Simulation summary

r2SCAN gives Ba3Sr4In4 (space group Immm) a modulus of rigidity (G) of 7.9 GPa, a Young's modulus (Y) of 21.1 GPa, a Poisson's coefficient ν of 0.33, a crystal density of 4.34 g cm⁻³, a B of 19.9 GPa and an elastic anisotropy index Aᵁ of 3.0. r2SCAN predicts that Al₃WZr₂ (space group R-3m, No. 166) has a spectral position of the reflectivity minimum of 510 nm and a reflectivity at the dip wavelength of 46 %. HSE06 gives Gd2CoIrB4 (space group Pmn21) a theoretical bandgap energy of 0.28 eV. r2SCAN gives BiCaO₃ (space group R3, No. 146) a centre wavenumber of the strongest Raman band of 547 1/cm, an integrated intensity of the strongest Raman line as a percentage of the total of 68, a scattering efficiency of the strongest Raman-active phonon of 39000 ×10⁻⁹ per cm per sr, a differential Raman cross section per unit volume summed over all lines of 57000 ×10⁻⁹ per cm per sr and a mean ε∞ of 6.03. r2SCAN gives NiIrS4 (space group P21/c) a magnetic moment of 0.00 Bohr magnetons per atom. r2SCAN+rVV10 predicts that YNdRb₂S₄ (space group P2/m, No. 10) has a mean atomic volume of 28.0 Å^3/atom. r2SCAN gives PtZr₆Ge₂ (space group P-62m, No. 189) an EFG tensor eigenvalue Vzz for Ge of 4.86 ×10²¹ V/m², a η of the EFG at Ge of 0.00, a magnitude of e²qQ/h at the Ge site of 23.0 MHz and a highest Ge NQR frequency of 3.84 MHz. r2SCAN+rVV10 gives C₆H₈F₁₂N₄Ta₂ (space group P2₁/c, No. 14) a mean Bader basin volume V_Bader of Ta of 8.6 Å^3, a mean Bader basin volume V_Bader of C of 10.0 Å^3, a mean Bader basin volume V_Bader of N of 11.9 Å^3, a mean Bader basin volume V_Bader of H of 3.6 Å^3 and a mean Bader basin volume V_Bader of F of 16.3 Å^3. r2SCAN predicts that a Mn_Ru center in ruthenium monohydride (space group Fm-3m, No. 225) (1 out of 16) has a near-Fermi-level density of states (DOS, window half-width ≈ 0.4 eV) of 0.574 states/eV per atom, a DOS spin polarization near EF of -0.07 %, a total spin magnetic moment of the cell of 2.668 μ_B and a largest on-site spin moment of 3.365 μ_B. r2SCAN gives K5MnH8 (space group Cmmm) an EFG tensor eigenvalue Vzz for Mn of 12.2 ×10²¹ V/m², a η of the EFG at Mn of 0.15, a magnitude of e²qQ/h at the Mn site of 97.6 MHz and a highest Mn NQR frequency of 29.1 MHz. r2SCAN+rVV10 gives KTl2PaI8 (space group P2/m) an EFG tensor eigenvalue Vzz for Pa of -4.10 ×10²¹ V/m² and a η of the EFG at Pa of 0.83. r2SCAN gives SnLaF₅ (space group C2/c, No. 15) an EFG tensor eigenvalue Vzz for La of 14.0 ×10²¹ V/m², a η of the EFG at La of 0.53, a magnitude of e²qQ/h at the La site of 69.8 MHz, a highest La NQR frequency of 14.5 MHz, an EFG tensor eigenvalue Vzz for Sn of -19.0 ×10²¹ V/m² and a η of the EFG at Sn of 0.39. r2SCAN gives Ti2Pt2InBi (space group I-42d) a Ti RMS displacement per axis at 0 K of 0.042 Å, a Pt RMS displacement per axis at 0 K of 0.030 Å, an In RMS displacement per axis at 0 K of 0.035 Å and a Bi RMS displacement per axis at 0 K of 0.030 Å. PBEsol gives PdCoNb (space group Imm2, No. 44) a mean atomic volume of 14.1 Å^3/atom. r2SCAN+rVV10 predicts that CmBr2F (space group R3m) has an effective valence band density of states (300 K) of 2.3e+19 cm⁻³, an energy separation to the next valence band of the same spin of 0.26 eV and an energy spacing ΔE between the α- and β-spin valence-band tops of 0.15 eV. r2SCAN predicts that Ca3Pd4P4 (space group Immm) (remark: metallic, and in good metals electrons carry most of the heat) has a B/G ratio of 2.39, a longitudinal wave velocity of 5.37 km/s, a transverse elastic wave velocity vt of 2.78 km/s, an average speed of sound of 3.12 km/s, a T_Debye of 352 K and a theoretical minimum κL of 0.88 W/(m K). r2SCAN with HSE06 band edges predicts that a V_Mg center in corundum-type Ta₂Mg₄O₉ (Wyckoff position 4d (1/3, 2/3, 0.02)) has an unpaired-spin count for q = +2 of 0.00, an unpaired-spin count for q = +1 of 1, an unpaired-spin count for q = 0 of 0.00, an unpaired-spin count for q = -1 of 1 and an unpaired-spin count for q = -2 of 0.00. r2SCAN+U predicts that NiLu₂O₄ (space group P-1, No. 2) has a formation energy from the elements of -3.06 eV atom⁻¹. r2SCAN gives LaNiGeSi (space group Cmcm) a B0 of 107 GPa. r2SCAN+rVV10 gives In₃₃.₉Ge₅.₁O₆₁ glass (remark: a learned potential made the glass) a vibrational specific heat (harmonic, T = 100 K) of 0.170 J g⁻¹ K⁻¹, a vibrational specific heat (harmonic, T = 150 K) of 0.245 J g⁻¹ K⁻¹, a vibrational specific heat (harmonic, T = 200 K) of 0.301 J g⁻¹ K⁻¹, a vibrational specific heat (harmonic, T = 250 K) of 0.343 J g⁻¹ K⁻¹, a vibrational specific heat (harmonic, T = 300 K) of 0.372 J g⁻¹ K⁻¹ and a vibrational specific heat (harmonic, T = 400 K) of 0.410 J g⁻¹ K⁻¹. r2SCAN+rVV10 and r2SCAN gives K2CuTaSe4 (space group Fddd) a frequency of the most intense IR-active phonon of 282 1/cm, a maximum IR mode intensity of 230 km/mol, a ΣI_IR of 688 km/mol and a largest ωLO among the polar modes of 298 1/cm. r2SCAN predicts that tantalum nitride (space group I4₁md, No. 109) has a F_vib(50 K) of 70 meV per atom, a F_vib(100 K) of 69 meV per atom, a F_vib(200 K) of 62 meV per atom, a F_vib(298 K) of 48 meV per atom, a F_vib(600 K) of -31 meV per atom and a F_vib(1000 K) of -191 meV per atom. r2SCAN predicts that SnPdCoSc (space group F-43m, No. 216) has a spectral reflectance R(λ) at 450 nm of 44 %, a spectral reflectance R(λ) at 550 nm of 50 %, a spectral reflectance R(λ) at 633 nm of 42 % and a spectral reflectance R(λ) at 650 nm of 42 %. r2SCAN gives cubic calcium nitride a C11 of 120 GPa, a C12 of 49.2 GPa and a C44 of 36.6 GPa. HSE12s predicts that a neutral Ti vacancy (site 1 of 2) in HfZr2Ti2N5 (space group I4mm) (50-atom cell) has a near-Fermi-level density of states (DOS, window half-width ≈ 0.4 eV) of 0.283 states/eV per atom. r2SCAN+rVV10 predicts that Tl₁₂Cs₂O₇ (space group P-3, No. 147) has a mean atomic volume of 24.6 Å^3/atom. r2SCAN predicts that Cu₄Mg₂Ca₃ (space group C2/m, No. 12) has a modulus of rigidity (G) of 16.9 GPa, a Young's modulus (Y) of 45.1 GPa, a Poisson's coefficient ν of 0.33, a crystal density of 3.56 g cm⁻³, a B of 44.0 GPa and an elastic anisotropy index Aᵁ of 1.0. HSE06 predicts that CdCu₂GeSSe₃ (space group Cm, No. 8) (at 2 GPa) has a theoretical smallest direct gap of 1.163 eV. In the lab, Pd3Fe (atomically ordered cubic (Cu3Au type), Pm-3m) shows a bulk modulus of 183 GPa (high-pressure powder neutron diffraction). r2SCAN gives Pd₃Fe (space group P6₃/mmc, No. 194) a B0 of 185 GPa. r2SCAN+U predicts that InNiO₃ (space group R3c, No. 161) has a site-resolved magnetic moment (Ni) of 1.21 μ_B and a site-resolved magnetic moment (O) of -0.09 μ_B. HSE06+SOC gives electrons in BiTeO4 (space group C2) a S at carrier concentration 1e+18 cm⁻³ and T = 600 K of -622 μV/K, a S at carrier concentration 1e+19 cm⁻³ and T = 600 K of -425 μV/K, a S at carrier concentration 1e+20 cm⁻³ and T = 600 K of -242 μV/K and a S at carrier concentration 1e+21 cm⁻³ and T = 600 K of -102 μV/K. r2SCAN+rVV10 predicts that SrTe₃ (space group Pnma, No. 62) has a per-atom electron population of the occupied Te(5s) states of 1.9, a mean energy of the filled tellurium 5s states measured from the valence band edge of -10.45 eV, a per-atom electron population of the occupied Te(5p) states of 4.5 and a mean energy of the filled tellurium 5p states measured from the valence band edge of -2.00 eV.